First-principles data

## InGeSe3 [P-31m]
HSE06 results
calculated Eg^dir: 1.84 eV

## Mg2ZnO3 [P-3m1]
HSE06 results
calculated Eg^dir: 5.08 eV
density: 4.75 g/cm3
energy above the convex hull of competing phases: 43 meV per atom

## PbMoO4 [P2_1/c]
r²SCAN results
calculated Eg^dir: 2.53 eV

## Rb2US3 [C2/m]
HSE06 results
calculated Eg^dir: 2.62 eV

## Tb3AlS6 [Cmc2_1]
HSE06 results
remark: 4f levels left out
calculated Eg^dir: 3.14 eV

## Hf(CN2)2 [Pbcn]
HSE06 results
calculated Eg^dir: 3.86 eV

## C5H6FN3O3 [P2_1/m]
HSE06 results
calculated Eg^dir: 4.56 eV
calculated Eg^SOC: 4.42 eV

## WSe2 [P-6m2]
HSE06 results
calculated Eg^dir: 1.96 eV
calculated Eg^SOC: 1.42 eV
calculated smallest same-k valence-to-conduction gap with SOC: 1.62 eV
experimental value: WSe2 (2H, P63/mmc): smallest direct gap = 1.71 eV (77 K, A exciton transition energy, exciton binding not added); WSe2 (P-6m2): optical gap = 1.65 eV (film, 1 layer, A exciton absorption peak)

## Si2Se [Cmcm]
HSE06 results
calculated Eg^dir: 0.50 eV

## BaRhH3 [C222_1]
HSE06 results
calculated Eg^dir: 1.45 eV
calculated Eg^SOC: 1.41 eV

## Cu3V2F12·12H2O [P-1]
HSE06 results
calculated Eg^dir: 2.96 eV

## InS [C2/m]
r²SCAN+rVV10 results
calculated Eg^dir: 1.92 eV
experimental value: InS (orthorhombic, Pnnm): smallest direct gap = 2.58 eV (single crystal, 10 K, optical absorption)

## NiP5O14 [P2_1/c]
HSE06 results
calculated Eg^dir: 0.89 eV

## NpI3Cl [Cmcm]
r²SCAN+rVV10 results
calculated Eg^dir: 1.26 eV
calculated Eg^SOC: 0.86 eV

## C10H13BiI2O2 [C2/c]
HSE06 results
calculated Eg^dir: 3.64 eV
calculated Eg^SOC: 3.04 eV
calculated smallest same-k valence-to-conduction gap with SOC: 3.06 eV

## TlSbTe2 [R-3m]
HSE06 results
calculated Eg^dir: 0.32 eV
calculated Eg^SOC: 0.00 eV